Calculated properties

AgAl₃ (space group Pmmm) / DFT (PBEsol) / softest optical mode frequency at q = 0 (negative if unstable) 94.81 cm-1 / average linear thermal expansion coefficient at 300 K 20.06 ppm/°C / Cp at 300 K 97.80 J/(mol K) / 298.15 K entropy 131.24 J/(mol K)
CaCrFeP2 (space group I-4m2) / DFT (r2SCAN) / E_hull 74 meV per atom / cohesive energy Ec 4.15 eV atom⁻¹ / DOS at the Fermi level 0.21 per eV per atom / unrenormalised electronic heat capacity coefficient 2.45 mJ/(mol K²) / calculated density 4.23 g/cc
RuIr (space group P4/mmm) / DFT (PBEsol) / 298.15 K entropy 64.12 J/(mol K)
TiNbWRu₃ (space group P4mm) / PBEsol+DMFT / electronic specific heat coefficient 13.824 mJ/(mol K²)
ZrCoGe (space group P4/nmm) / PBEsol+DMFT / electronic specific heat coefficient 8.592 mJ/(mol K²)
Hf₅Co₄Zn (space group P4/mmm) / DFT (r2SCAN) / E_hull 10 meV per atom / cohesive energy Ec 5.59 eV atom⁻¹ / DOS at the Fermi level 0.40 per eV per atom / unrenormalised electronic heat capacity coefficient 9.3 mJ/(mol K²) / calculated density 12.17 g/cc / formation enthalpy with spin-orbit coupling -0.376 eV atom⁻¹
amorphous Co89P6B5 / DFT (r2SCAN) (remark: a learned potential made the glass; some cells are partly ordered) / vibrational entropy at 300 K 3.42 k_B per atom / zero-point energy (ZPE) 39.9 meV per atom
melt-quenched amorphous Ti₇₀B₃₀ / DFT (r2SCAN) (remark: a learned potential made the glass) / DOS at the Fermi level 0.83 per eV per atom / γ_band 2.4 ×10⁻⁴ k_B/K per atom
Y₆PtZn₅ (space group Cmmm) / DFT (r2SCAN) / E_hull 4 meV per atom / cohesive energy Ec 3.70 eV atom⁻¹ / DOS at the Fermi level 0.69 per eV per atom / unrenormalised electronic heat capacity coefficient 19.7 mJ/(mol K²) / calculated density 6.56 g/cc / formation enthalpy with spin-orbit coupling -0.548 eV atom⁻¹
Sr₃Mg₂In₇ (space group R3̄m) / DFT (r2SCAN) / E_hull 75 meV per atom / cohesive energy Ec 2.56 eV atom⁻¹ / DOS at the Fermi level 0.40 per eV per atom / unrenormalised electronic heat capacity coefficient 11.4 mJ/(mol K²) / calculated density 5.53 g/cc
HfCrGe (space group I4/mmm) / DFT (r2SCAN) / E_hull 0.0 meV per atom / cohesive energy Ec 5.10 eV atom⁻¹ / DOS at the Fermi level 0.39 per eV per atom / unrenormalised electronic heat capacity coefficient 2.73 mJ/(mol K²) / calculated density 9.99 g/cc / formation enthalpy with spin-orbit coupling -0.522 eV atom⁻¹
gallium oxide (Ga₂O₃) (space group R3m) / DFT (PBEsol) / softest optical mode frequency at q = 0 (negative if unstable) 125.5 cm-1 / average linear thermal expansion coefficient at 300 K 7.380 ppm/°C / α⊥c(300 K) 3.499 ppm/°C / c-axis coefficient of thermal expansion (CTE) at 300 K 15.14 ppm/°C / Gruneisen gamma at 300 K 1.447 / Cp at 300 K 95.50 J/(mol K); vs measured: Ga2O3 (C2/m): linear thermal expansion coefficient 7 10⁻⁶/K, linear thermal expansion coefficient 4.24 10⁻⁶/K (along c, 295 K, powder X-ray diffraction), heat capacity 91.8 J/(mol K) (298 K)
Ca₂PtSn₃ (space group Fmmm) / DFT (r2SCAN) / E_hull 111 meV per atom / cohesive energy Ec 3.93 eV atom⁻¹ / DOS at the Fermi level 0.36 per eV per atom / unrenormalised electronic heat capacity coefficient 5.10 mJ/(mol K²) / calculated density 6.48 g/cc / formation enthalpy with spin-orbit coupling -0.653 eV atom⁻¹
BaSr₃O₄ (space group Pm3̄m) / DFT (r2SCAN) / vibrational entropy at 50 K 20.8 J/(mol K) / vibrational entropy at 100 K 76.0 J/(mol K) / vibrational entropy at 200 K 173.6 J/(mol K) / vibrational entropy at 298 K 243.2 J/(mol K) / vibrational entropy at 600 K 376.0 J/(mol K) / vibrational entropy at 1000 K 476.8 J/(mol K)
BaPd6O12 (space group C2/m) / DFT (r2SCAN) / E_hull 3 meV per atom / cohesive energy Ec 4.00 eV atom⁻¹ / DOS at the Fermi level 0.34 per eV per atom / unrenormalised electronic heat capacity coefficient 15.4 mJ/(mol K²) / calculated density 6.85 g/cc
BaCoRh₄P₂ (space group Immm) / PBEsol+DMFT / electronic specific heat coefficient 14.624 mJ/(mol K²)